formula & symmetry & case & experimental value & method & remark & result \\
\hline
Ba2Ca3Pt4 & #14 & - & - & r²SCAN & - & hull distance 0.0 meV per atom; cohesive energy 4.59 eV per atom; density of states at the Fermi level 0.37 per eV per atom; bare Sommerfeld coefficient 7.74 mJ/(mol K²); theoretical density 8.22 g cm⁻³; formation energy with SOC -0.857 eV per atom \\
stannite copper cadmium tin selenide (Cu2CdSnSe4) & #121 & - & volume 24.26 Å³/atom (diffraction), density 5.77 g/cm³ (tetragonal, calculated from lattice parameters, X-ray) & r²SCAN & - & 300 K volume 24.78 Å³ per atom; density at room temperature 5.65 g cm⁻³; static bulk modulus 60 GPa; bulk modulus B at 0 K 59 GPa; bulk modulus B at room temperature 58 GPa; isobaric heat capacity at room temperature 193.6 J/(mol K) \\
YPtP & #187 & - & - & r²SCAN & - & 300 K volume 19.21 Å³ per atom; density at room temperature 9.08 g cm⁻³; static bulk modulus 130 GPa; bulk modulus B at 0 K 128 GPa; bulk modulus B at room temperature 126 GPa; isobaric heat capacity at room temperature 71.7 J/(mol K) \\
K2ZnSiSe4 & #70 & - & - & r²SCAN+rVV10 & - & S_vib(50 K) 57.6 J/(mol K); S_vib(100 K) 136.8 J/(mol K); S_vib(200 K) 247.2 J/(mol K); S_vib(298 K) 319.2 J/(mol K); S_vib(600 K) 454.4 J/(mol K); S_vib(1000 K) 555.2 J/(mol K) \\
Sr7Ge6 & #62 & - & - & r²SCAN & - & hull distance 9 meV per atom; cohesive energy 3.45 eV per atom; density of states at the Fermi level 0.38 per eV per atom; bare Sommerfeld coefficient 11.6 mJ/(mol K²); theoretical density 4.41 g cm⁻³ \\
SrCo2B2 & I4/mmm & - & - & r²SCAN & - & hull distance 0.0 meV per atom; cohesive energy 5.01 eV per atom; density of states at the Fermi level 0.22 per eV per atom; bare Sommerfeld coefficient 2.60 mJ/(mol K²); theoretical density 5.53 g cm⁻³ \\
ordered Sr0.5Ca0.5S & #129 & - & - & r²SCAN+rVV10 & - & isochoric molar heat capacity at 50 K 11.0 J/(mol K); isochoric molar heat capacity at 100 K 29.4 J/(mol K); isochoric molar heat capacity at 200 K 43.0 J/(mol K); isochoric molar heat capacity at 298 K 46.6 J/(mol K); isochoric molar heat capacity at 600 K 49.0 J/(mol K); isochoric molar heat capacity at 1000 K 49.6 J/(mol K) \\
ScTaP & Pnma & - & - & r²SCAN & - & S_vib(50 K) 3.9 J/(mol K); S_vib(100 K) 18.9 J/(mol K); S_vib(200 K) 52.2 J/(mol K); S_vib(298 K) 77.4 J/(mol K); S_vib(600 K) 126.6 J/(mol K); S_vib(1000 K) 164.4 J/(mol K) \\
amorphous Sn69In19Ga12 oxide & - & - & - & r²SCAN+rVV10 & a learned potential made the glass & vibrational entropy (300 K) 2.41 k_B per atom; zero-point energy (ZPE) 67.8 meV per atom \\
Cd2SiO4 & R-3 & - & - & harmonic phonons in HSE06 (as a correction to r²SCAN's) & relaxed again to a volume 9% larger than its try's & vibrational contribution to the entropy at T = 298 K at the HSE06 level 159.6 J/(mol K); heat capacity at 298 K in the harmonic approximation (HSE06) 127.4 J/(mol K); HSE06 ratio of the top to the bottom of the first phonon gap (1 if gapless) 1.11; highest Γ-point phonon frequency without LO-TO splitting (HSE06) 963 1/cm; frequency of the most unstable phonon mode in HSE06 (negative, or 0 if all modes are stable) 0 1/cm; HSE06 frequency of the softest zone-centre optic mode (negative when imaginary) 37 1/cm \\
LaHf2Rh2 & I4/mmm & - & - & r²SCAN & - & hull distance 53 meV per atom; cohesive energy 6.22 eV per atom; density of states at the Fermi level 0.81 per eV per atom; bare Sommerfeld coefficient 9.50 mJ/(mol K²); theoretical density 10.46 g cm⁻³; formation energy with SOC -0.714 eV per atom \\
Ba2Ru2Si2C & #12 & - & - & r²SCAN & - & hull distance 58 meV per atom; cohesive energy 5.30 eV per atom; density of states at the Fermi level 0.32 per eV per atom; bare Sommerfeld coefficient 5.32 mJ/(mol K²); theoretical density 5.76 g cm⁻³ \\
MnIrGe & #62 & - & - & r²SCAN & - & hull distance 7 meV per atom; cohesive energy 5.16 eV per atom; density of states at the Fermi level 0.22 per eV per atom; bare Sommerfeld coefficient 1.56 mJ/(mol K²); theoretical density 11.63 g cm⁻³; formation energy with SOC -0.400 eV per atom \\
YIrH3 & Cmcm & - & - & r²SCAN & - & hull distance 0.0 meV per atom; cohesive energy 4.37 eV per atom; density of states at the Fermi level 0.08 per eV per atom; bare Sommerfeld coefficient 0.95 mJ/(mol K²); theoretical density 9.33 g cm⁻³; formation energy with SOC -0.714 eV per atom \\
AlCoNiAg & #47 & - & - & PBEsol+DMFT & - & γel 28.920 mJ/(mol K²) \\
NiAs-type NbS & P63/mmc & at 2.5 GPa & - & PBEsol+DMFT & - & γel 3.580 mJ/(mol K²) \\